DFT results

Formula, Space group, System, experiment, Theory, Remark, Theoretical smallest direct gap [eV]
Cu₂CdSnTe₂S₂, Fmm2, "ε_biax = +3% in the (001) plane, all other strains zero", -, HSE06+D3(BJ)-ATM, -, 0.429
K₂PtC₂, P3̄m1, -, -, GW (G₀W₀@PBEsol), -, 1.383
TiO2-II, Pbcn, -, "TiO2 (anatase, I41/amd): smallest direct gap = 3.5 eV", LDA, -, 2.504
double perovskite barium magnesium tungstate, Fm3̄m, -, -, PBE0@PBE, -, 5.433
antifluorite lithium selenide, -, P = 6 GPa, -, r²SCAN+D4, -, 4.913
platinum(II) sulfide (PtS), P4₂/mmc, -, "band gap = 0.64 eV (tetragonal, B17, polycrystal, thermal gap, p-type)", GW (G₀W₀@PBE), -, 1.215
wurtzite-derived magnesium germanium nitride, -, biaxially strained by -1% in the (001) plane, "MgGeN2 (Pna21): band gap = 4.28 eV (film, optical transmittance)", HSE06@PBE, -, 4.448
indium nitride (InN), -, biaxially strained by +3% in the (0001) plane, unstrained InN (P63mc): band gap = 0.7 eV (photoluminescence), r²SCANh, "doubtful: the step to a band edge, which was taken from another method's bands, may not hold here", 0.504
cubic cesium silver antimony chloride, -, -, -, optB88-vdW, -, 2.382
cubic BAs, F-43m, +3% uniaxial strain along [111], "unstrained BAs (F-43m): smallest direct gap = 4.12 eV (298 K, ellipsometry)", HSE06@PBE, -, 3.516
TiSi₃C₄, P4̄m2, biaxially strained by +1% in the (001) plane, -, GFN1-xTB (tight binding), -, 0.934
SnSi₁₁, Cm, -, -, r2SCAN, -, 0.799
boron nitride (BN), P6̄m2, "ε_biax = -3% in the (0001) plane, all other strains zero", "BN (hexagonal (layered), P63/mmc): smallest direct gap = 6.42 eV (film, 300 K, photocurrent excitation spectroscopy)", HSE06@PBE, -, 6.095
wurtzite silicon carbide, -, biaxially strained by -2.25% in the (101̄0) plane, "unstrained SiC (cubic, F-43m): smallest direct gap = 6.0 eV (300 K)", GW (G₀W₀@PBE), -, 4.894
aluminum arsenide (AlAs), -, "ε = +4.5% along [001], all other strain components zero", "unstrained AlAs (zincblende, F-43m): smallest direct gap = 3.02 eV (300 K, earlier measurement quoted from literature)", PBE0, -, 3.054
wurtzite MgSe, P63mc, -, "MgSe (zincblende, F-43m): band gap = 4.0 eV", PBEsol, -, 2.518
zinc selenide (ZnSe), -, -, "band gap = 2.7 eV (zincblende, 298 K)", PBE, -, 1.141
otavite (cadmium carbonate), -, -, -, HSE06, -, 5.645
ordered Cd₀.₅Zn₀.₅S, P4̄m2, biaxially strained by +2.4% in the (001) plane, -, PBEsol, -, 1.371
InAlO₃, R3m, biaxially strained by +2.4% in the (0001) plane, -, GW (G₀W₀@PBE), -, 3.856
NaP₃, R3̄m, -, -, HSE06@PBE, -, 1.263
CsCdIBr2, P4/mmm, on the lattice of CsPbIBr2, -, HSE06, -, 1.190
CdAs2O6, P-31m, +0.75% uniaxial strain along [0001], -, HSE06@PBE, -, 4.300
antifluorite sodium oxide, -, P = 10 GPa, -, PBE+D3(BJ), -, 2.752